Computed values

Task: estimate the r2SCAN result for tetragonal Cu5Be3Zn2 (space group P4/mmm).
Answer: ρ 7.38 g/cm^3, E_compound − E_competing phases 11 meV atom⁻¹, cohesion energy 3.49 eV atom⁻¹ and density of states at the Fermi level 0.22 per eV per atom

Q: What does r2SCAN, for the best-conducting or the mean polarisation give for rhombohedral BaCu2Ga (space group R-3m)?
A: The lowest plasmon energy (best-conducting or mean polarization) is 3.01 eV.

Q: What does r2SCAN+D4 give for HgUO4 (space group R-3m)?
A: The ρ is 10.73 g/cm^3 and the E_compound − E_competing phases is 30 meV atom⁻¹.

Task: estimate the PBEsol+DMFT at 600 K result for MnGe(BO3)2 (space group R-3) (double counting: following, kelvin: 600).
Answer: magnetic-ion share of the DMFT DOS at the gap edge where that share is smaller (0 if gapless or if a wide band sets the gap) 8 % and DMFT lasting moment m averaged over the Mn sites 4.9 Bohr magnetons

Task: estimate the r2SCAN+rVV10 result for monoclinic LiClF2 (space group C2).
Answer: ρ 2.38 g/cm^3 and cohesion energy 2.96 eV atom⁻¹

Task: estimate the r2SCAN result for tetragonal NbTcO4 (space group P-421m).
Answer: formation energy from the elements -2.31 eV atom⁻¹

Task: estimate the r2SCAN+rVV10 result for Ba2MoO5 (space group Pnma).
Answer: ρ 6.23 g/cm^3, E_compound − E_competing phases -35 meV atom⁻¹ and cohesion energy 5.97 eV atom⁻¹

Q: What does HSEsol give for příbramite (CuSbSe2)?
A: The calculated minimum direct band gap is 1.33 eV, the calculated E_g^SOC is 1.19 eV, the ρ is 6.18 g/cm^3 and the E_compound − E_competing phases is -27 meV atom⁻¹.
As measured, it has an optical gap of 1.04 eV (taken as an indirect gap, at an unstated temperature, by diffuse reflectance, on a powder).

Task: estimate the PBEsol result for trigonal Li4BaZn4 (space group P-3m1).
Answer: calculated E_gap 0.00 eV

Task: estimate the r2SCAN result for trigonal Rh2IrZnAl2 (space group P-3m1).
Answer: net spin moment 0.00 μB/atom

Task: estimate the r2SCAN result for tetragonal ordered ZnHf0.5Ti0.5N2 (space group I-4).
Answer: effective mass of electrons 0.76 mₑ

Task: estimate the r2SCAN result for tetragonal TiNb2Al (space group I4/mmm).
Answer: ρ 6.29 g/cm^3, cohesion energy 5.50 eV atom⁻¹ and density of states at the Fermi level 0.89 per eV per atom

Q: What does HSE06@PBE give for NaCl (4 GPa)?
A: The calculated E_gap is 7.03 eV.
When NaCl (Fm-3m) at ambient pressure is measured, the band gap is 8.5 eV.

Q: What does r2SCAN+rVV10 give for trigonal Mg7Fe4O8(OH)10 (space group P-3m1)?
A: The formation energy from the elements is -1.94 eV atom⁻¹.

Task: estimate the PBE0@PBE result for cubic KNa2Sb (space group Fm-3m) (6 GPa).
Answer: calculated E_gap 2.78 eV
Experiment gives KNa2Sb (cubic, Fm-3m) a band gap of 1.0 eV (p-type photocathode).

Q: What does PBEsol with the coupling to phonons give for tetragonal Zr3Cd (space group P4/mmm)?
A: The γ is 14.00 mJ/(mol K²).

Task: estimate the PBEsol result for LaIr2 (space group Fd-3m).
Answer: mean density of states in a window of roughly ±0.2 eV centred on E_F 0.577 states/eV per atom, G_H 73.16 GPa, E_Hill 195.2 GPa, C11 271.5 GPa, C12 158.8 GPa and C44 87.18 GPa

Task: estimate the r2SCAN result for orthorhombic CsCuSe4 (space group P212121).
Answer: clamped-ion dielectric permittivity ε(∞) 7.36

Task: estimate the PBEsol, for the best-conducting or the mean polarisation result for LiCaMg (space group Imma) (wavelength: 350, thickness: 10).
Answer: lowest plasmon energy (best-conducting or mean polarization) 8.99 eV

Task: estimate the PBEsol result for tetragonal ordered ZnS0.5Se0.5 (space group P-4m2) (under biaxial strain of -3% in the (001) plane).
Answer: unit-cell parameter a 3.766 Å, unit cell dimension c 5.685 Å, ρ 4.979 g/cm^3, average nearest-neighbor distance 2.338 Å, min. S–1NN distance 2.316 Å and maximum first-shell bond length around sulfur 2.316 Å

Q: What does LDA give for NaHF2 (space group R-3m) (at 6 GPa)?
A: The lowest zone-centre optic mode frequency (negative when imaginary) is 199.0 cm^-1.

Q: What does r2SCAN+U give for AcCoO3 (space group R-3c)?
A: The ρ is 9.17 g/cm^3 and the density of states at the Fermi level is 0.113 per eV per atom.

Q: What does r2SCAN give for cubic Mg2VO4 (space group Fd-3m)?
A: The ρ is 3.76 g/cm^3, the E_compound − E_competing phases is 45 meV atom⁻¹ and the cohesion energy is 5.59 eV atom⁻¹.
Experiment gives Mg2VO4 (Fd-3m) a density of 3.66 g/cm³ (spinel, X-ray density).

Q: What does PBE against the same mixture give for tetragonal Zr2CuSb3 (space group P-4m2) (compare: mixture)?
A: The energy above the competing phase assemblage with the Perdew-Burke-Ernzerhof functional is 55 meV atom⁻¹.